Ge0.28Si0.17Te0.29Se0.26 glass by r2SCAN+rVV10 (remark: a learned potential made the glass) → c_v (harmonic, 100 K) 0.202 J/(g K), c_v (harmonic, 150 K) 0.240 J/(g K), c_v (harmonic, 200 K) 0.261 J/(g K), c_v (harmonic, 250 K) 0.273 J/(g K), c_v (harmonic, 300 K) 0.281 J/(g K), c_v (harmonic, 400 K) 0.290 J/(g K)
CePd5Al2 (I4/mmm, tetragonal) by r2SCAN+rVV10 → mean atomic volume 16.0 Å^3/atom
Zr4Fe (I4/m, tetragonal) by r2SCAN → shear modulus of elasticity 31.6 GPa, Young's modulus 85.5 GPa, Poisson's ratio (μ) 0.35, D_calc 6.81 g/cm3, bulk modulus 95.4 GPa, Ranganathan–Ostoja-Starzewski anisotropy index 0.86
BaLa2S4 (I-42d, tetragonal) by r2SCAN → magnetization M 0.00 Bohr magnetons per atom
Sn(CH3)2(SCN)2 (Pmmn, orthorhombic) by r2SCAN+rVV10 shifted to the HSE06 gap → static refractive index n(0) 1.85, ε_inf 3.43, index of refraction at 589 nm 1.90, long-wavelength Δn 0.381, optical anisotropy Δn (589 nm) 0.428, Abbe number (ν_d) 25
Ba2Ge (Pnma, orthorhombic), Ge self-interstitial (Ge(i)), in the growth that favours it most by r2SCAN with HSE06 band edges (remark: further charges may be stable) → formation energy in the +1 charge state with the Fermi level at the valence band maximum 1.22 eV, formation energy in the 0 charge state with the Fermi level at the valence band maximum 1.30 eV, formation energy in the -1 charge state with the Fermi level at the valence band maximum 1.54 eV, formation energy in the -2 charge state with the Fermi level at the valence band maximum 1.98 eV
SrMgPt2Al2 (P-3m1, trigonal) by r2SCAN → T_vis of a 10 nm film 39 %, hyperbolic window width 0.63 eV, mean imaginary part of the interband dielectric function from 800 to 2500 nm 19
PtGeTe (Pmn2_1, orthorhombic) by r2SCAN → mean Pt Bader volume 21.9 Å^3, mean Ge Bader volume 17.0 Å^3, mean Te Bader volume 26.0 Å^3
Ba3ZnRu2O9 (P6_3/mmc, hexagonal) by r2SCAN → bulk/shear modulus ratio 2.29, longitudinal wave speed c_L 5.36 km/s, shear sound velocity 2.82 km/s, average speed of sound 3.15 km/s, T_D 392 K, theoretical minimum κ_L 1.1 W/m-K; vs observed: Debye temperature 390 K (polycrystal, calorimetric, heat capacity)
RuNiGe4 (Fmmm, orthorhombic), neutral vacancy on the Ru sublattice (VRu), 24-atom cell by HSE06 → density of states N(E) averaged over approximately E_F ± 0.4 eV 0.307 states/eV per atom
uranium oxytelluride (P4/nmm, tetragonal) by r2SCAN → mean atomic volume 20.7 Å^3/atom; vs observed: volume 20.12 Å³/atom (diffraction)
VMnGa2 (P4/mmm, tetragonal) by r2SCAN → mean atomic volume 13.8 Å^3/atom
B20 cobalt monogermanide by r2SCAN → NN Co–Ge separation 2.36 Å
Sr4IrGa3 (Pmm2) by r2SCAN → PDOS(E_F) of strontium 4d orbitals per eV per atom of Sr 0.43, PDOS(E_F) of iridium 5d orbitals per eV per atom of Ir 0.40, PDOS(E_F) of gallium 4s orbitals per eV per atom of Ga 0.023, PDOS(E_F) of gallium 4p orbitals per eV per atom of Ga 0.71
Zr6CO2 (P-31m) by r2SCAN → optical dielectric constant (real part, 633 nm) 3.1, Im(ε) at 633 nm 16
Cu3SeS (P6_3mc, hexagonal) by r2SCAN → C11 104 GPa, C12 77.9 GPa, C13 69.4 GPa, C33 117 GPa, C44 17.7 GPa
ordered CdSe0.5S0.5 (P3m1, trigonal), Se on the Cd site (SeCd), site 1b at 1/3 2/3 0.48 by r2SCAN+rVV10 with HSE06 band edges (remark: further charges may be stable) → ZPL energy for electron capture by the +1 charge state 1.11 eV, reorganisation energy λ for electron capture by a centre of charge +1 0.53 eV, mean phonon energy ħω for electron capture at q = +1 20 meV, HR factor S, lower limit (e⁻ capture, charge state +1) 26.0, classical electron capture barrier ΔE_b (initial charge +1) 0.16 eV, photoluminescence peak energy for radiative recombination of a conduction-band electron with the defect in charge state +1 0.58 eV
yttrium thiophosphate (I4_1/acd, tetragonal), at 600 K by r2SCAN → Λ_median of heat-carrying phonons 26 nm, thermal-conductivity-weighted median phonon group velocity 2.7 km/s, median relaxation time τ of the heat carriers 7.9 ps
ZnAl0.5Ga1.5O4 (Fd-3m, cubic), random mixed crystal by HSE06 → bandgap calculated with spin–orbit coupling (SOC) 4.73 eV
Sr2MnPdO6 (R-3, rhombohedral) by r2SCAN+U → m*_DOS (electrons) 2.8 m₀, conduction band effective density of states N_c at 300 K 1.2e+20 cm^-3, energy distance to the next-lowest conduction band with the same spin orientation 0.00 eV, opposite-spin CB edge relative to the overall CB minimum 0.57 eV, effective mass (holes) 2.7 m₀, valence band DOS mass 5.7 m₀
BaAu2Br8 (I422, tetragonal) by r2SCAN+rVV10 → principal EFG component V_zz at the Ba site 4.66 ×10²¹ V/m², barium electric field gradient (EFG) asymmetry parameter 0.00, modulus of the barium nuclear quadrupole coupling e²Qq/h 26.6 MHz, max. NQR freq. (Ba) 13.3 MHz, principal EFG component V_zz at the Br site 59.6 ×10²¹ V/m², bromine electric field gradient (EFG) asymmetry parameter 0.21
Ba3Au2Zn2P4 (P-3m1, trigonal) by HSE06 → calculated energy band gap 0.00 eV
ordered Sn0.5Ge2.5C (R3m, rhombohedral), -1.5% biaxial strain in the (0001) plane by PBEsol → softest optical mode frequency at q = 0 (negative if unstable) 47.89 cm⁻¹
VPtS3Se (Pm, monoclinic) by rev-vdW-DF2 → mean atomic volume 18.8 Å^3/atom